* MnV5N3 (space group Cm): r2SCAN meta-GGA maximum atomic magnetic moment μ_max 2.68 μB, μ_0M 0.00 T, abs(P(E_F)) 0.00 %, magnetic energy difference ΔE = E_other − E_FM (lowest-energy other order) -28 meV per magnetic atom
* Mg4MnB10 (space group P6/mmm): r2SCAN meta-GGA (remark: the magnetic order is undecided) maximum atomic magnetic moment μ_max 3.12 μB, μ_0M 0.00 T, abs(P(E_F)) 0.00 %, magnetic energy difference ΔE = E_other − E_FM (lowest-energy other order) -3 meV per magnetic atom
* Co2EuC2 (space group #139): r2SCAN meta-GGA maximum atomic magnetic moment μ_max 6.70 μB, μ_0M 1.34 T, abs(P(E_F)) 30 %, magnetic energy difference ΔE = E_other − E_FM (lowest-energy other order) 10 meV per magnetic atom
* V3Zr3C (space group #227): r2SCAN meta-GGA maximum atomic magnetic moment μ_max 1.28 μB, μ_0M 0.00 T, abs(P(E_F)) 0.00 %, magnetic energy difference ΔE = E_other − E_FM (lowest-energy other order) -7 meV per magnetic atom
* WTaO2F4 (space group #87): r2SCAN+U maximum atomic magnetic moment μ_max 1.37 μB, μ_0M 0.00 T, magnetic energy difference ΔE = E_other − E_FM (lowest-energy other order) -35 meV per magnetic atom
* Be4CoMn (space group #186): r2SCAN meta-GGA maximum atomic magnetic moment μ_max 3.13 μB, μ_0M 0.90 T, abs(P(E_F)) 33 %, magnetic energy difference ΔE = E_other − E_FM (lowest-energy other order) 58.4 meV per magnetic atom
* Li8LuScTi4Te13 (space group P3m1): r2SCAN meta-GGA (remark: the magnetic order is undecided) maximum atomic magnetic moment μ_max 1.04 μB, μ_0M 0.07 T, abs(P(E_F)) 84 %, magnetic energy difference ΔE = E_other − E_FM (lowest-energy other order) 0.0 meV per magnetic atom
* Co3B (space group Cmcm): r2SCAN meta-GGA maximum atomic magnetic moment μ_max 1.65 μB, μ_0M 1.36 T, abs(P(E_F)) 60 %, magnetic energy difference ΔE = E_other − E_FM (lowest-energy other order) 58 meV per magnetic atom; vs experimental value: Co3B (Fe3C type, Pnma): saturation moment per atom = 0.84 μB (bulk magnetic measurements); Co3B (Pnma): ordered moment = 1.116 μB (for Co, saturation magnetization)
* Fe7Au (space group Im-3m): r2SCAN meta-GGA maximum atomic magnetic moment μ_max 2.97 μB, μ_0M 2.27 T, abs(P(E_F)) 58 %, magnetic energy difference ΔE = E_other − E_FM (lowest-energy other order) 155 meV per magnetic atom
* Ti3O2 (space group C2/m): r2SCAN+U maximum atomic magnetic moment μ_max 0.97 μB, μ_0M 0.00 T
* CoPt4 (space group I4/mmm): r2SCAN meta-GGA maximum atomic magnetic moment μ_max 2.27 μB, μ_0M 0.54 T, abs(P(E_F)) 38 %, magnetic energy difference ΔE = E_other − E_FM (lowest-energy other order) 7 meV per magnetic atom
* Co3Fe2MnTa4Si2 (space group #38): r2SCAN meta-GGA (remark: the magnetic order is undecided) maximum atomic magnetic moment μ_max 2.18 μB, μ_0M 0.00 T, abs(P(E_F)) 0.00 %, magnetic energy difference ΔE = E_other − E_FM (lowest-energy other order) -3 meV per magnetic atom
* PtNi2 (space group #10): r2SCAN meta-GGA maximum atomic magnetic moment μ_max 1.01 μB, μ_0M 0.65 T, abs(P(E_F)) 56 %, magnetic energy difference ΔE = E_other − E_FM (lowest-energy other order) 10 meV per magnetic atom
* VInTe3 (space group #15): r2SCAN+rVV10 (remark: the magnetic order is undecided) maximum atomic magnetic moment μ_max 2.17 μB, μ_0M 0.16 T, abs(P(E_F)) 69 %, magnetic energy difference ΔE = E_other − E_FM (lowest-energy other order) 3 meV per magnetic atom
* Ni5Mo2TeO14 (space group R3): r2SCAN+U+rVV10 (remark: the magnetic order is undecided) maximum atomic magnetic moment μ_max 1.70 μB, μ_0M 0.09 T, magnetic energy difference ΔE = E_other − E_FM (lowest-energy other order) -16 meV per magnetic atom
* Na5Co3F12 (space group P-62m): r2SCAN+U (remark: the magnetic order is undecided) maximum atomic magnetic moment μ_max 2.81 μB, μ_0M 0.49 T, abs(P(E_F)) 100 %, magnetic energy difference ΔE = E_other − E_FM (lowest-energy other order) 0.0 meV per magnetic atom